compound & method & cell volume V \\
\hline
RhBe (B2, Pm-3m, Z = 1) & experiment & 20.56 Å³, or 10.28 Å³ per atom \\
Al2Cu (θ (tetragonal), I4/mcm, Z = 4) & experiment & 179.3 Å³, or 14.95 Å³ per atom \\
BiIrSe (P213, 12 atoms per cell) & experiment & 248.9 Å³, or 20.74 Å³ per atom \\
CsTmCdTe3 (Cmcm, 24 atoms per cell, 293 K, diffraction) & experiment & 877 Å³, or 36.54 Å³ per atom \\
WO3 (P21/c, Z = 8, diffraction) & experiment & 422.9 Å³, or 13.22 Å³ per atom \\
C2HO2N (P212121, Z = 8, 2 K, diffraction) & experiment & 472.1 Å³, or 9.84 Å³ per atom \\
LaSiNi2 (R-3m, hexagonal axes, 12 atoms per cell, 293 K, diffraction) & experiment & 211.5 Å³, or 17.63 Å³ per atom \\
RbHoSe2 (R-3m, hexagonal axes, Z = 3, 273 K, diffraction) & experiment & 359.1 Å³, or 29.92 Å³ per atom \\
Nd3Cu4Sn4 (Immm, 22 atoms per cell, powder diffraction) & experiment & 474.4 Å³, or 21.57 Å³ per atom \\
RbIn2Au4 (I4/mcm, Z = 4, 293 K, diffraction) & experiment & 645.8 Å³, or 23.06 Å³ per atom \\
Mg2Ce (Cu2Mg type, Fd-3m, Z = 8, X-ray diffraction) & experiment & 666 Å³, or 27.75 Å³ per atom \\
Co3C (Pnma, Z = 4, diffraction reference data) & experiment & 148.8 Å³, or 9.30 Å³ per atom \\
Al2Pt (cF12, Fm-3m, Z = 4) & experiment & 207.5 Å³, or 17.29 Å³ per atom \\
HfO2 (cubic, Fm-3m, Z = 4) & experiment & 133.4 Å³, or 11.12 Å³ per atom \\
BeSe (sphalerite, F-43m, Z = 4) & experiment & 135 Å³, or 16.88 Å³ per atom \\
Zn (η, hexagonal, P63/mmc, 2 atoms per cell) & experiment & 30.22 Å³, or 15.11 Å³ per atom \\
CoGa2O4 (partly inverse spinel, Fd-3m, 56 atoms per cell, inversion parameter 0.45) & experiment & 573.2 Å³, or 10.24 Å³ per atom \\
ThNi2 (AlB2 type, P6/mmm, Z = 1, X-ray diffraction) & experiment & 51.75 Å³, or 17.25 Å³ per atom \\
AgIO4 (tetragonal, I41/a, 24 atoms per cell) & experiment & 348.7 Å³, or 14.53 Å³ per atom \\
H6PtC6N2Cl2 (P21/c, 68 atoms per cell, 293 K, diffraction) & experiment & 844.4 Å³, or 12.42 Å³ per atom \\
Cs3O (P63/mcm, Z = 2) & experiment & 502 Å³, or 62.75 Å³ per atom \\
Sn (body-centred tetragonal, I41/amd, 4 atoms per cell, 298 K) & experiment & 108.2 Å³, or 27.05 Å³ per atom \\
LaNi5 (P6/mmm, Z = 1, quoted from Buschow and van Mal) & experiment & 86.91 Å³, or 14.48 Å³ per atom \\
PdBiTe (michenerite, P213, 12 atoms per cell) & experiment & 294.2 Å³, or 24.52 Å³ per atom \\
LiGa (NaTl type, Fd-3m, 16 atoms per cell, measured at 300 K, corrected to 10 K for thermal expansion) & experiment & 232.6 Å³, or 14.54 Å³ per atom \\
RbVF3 (cubic perovskite, Pm-3m, 5 atoms per cell) & experiment & 73.14 Å³, or 14.63 Å³ per atom \\
SrFe4Sb12 (Im-3, Z = 2, powder, X-ray diffraction) & experiment & 773.9 Å³, or 22.76 Å³ per atom \\
TaReSi (orthorhombic TiFeSi-type, Ima2, 36 atoms per cell, diffraction) & experiment & 537.1 Å³, or 14.92 Å³ per atom \\
ZrV6Sn6 (P6/mmm, Z = 1, single crystal, 295 K, single-crystal X-ray diffraction) & experiment & 236.6 Å³, or 18.20 Å³ per atom \\
Dy (hcp, P63/mmc, 2 atoms per cell, 298 K) & experiment & 63.06 Å³, or 31.53 Å³ per atom \\
Ni3Ti (η, hexagonal, P63/mmc, Z = 4) & experiment & 187.7 Å³, or 11.73 Å³ per atom \\
TaCr2 (C15, Fd-3m, Z = 8) & experiment & 339.9 Å³, or 14.16 Å³ per atom \\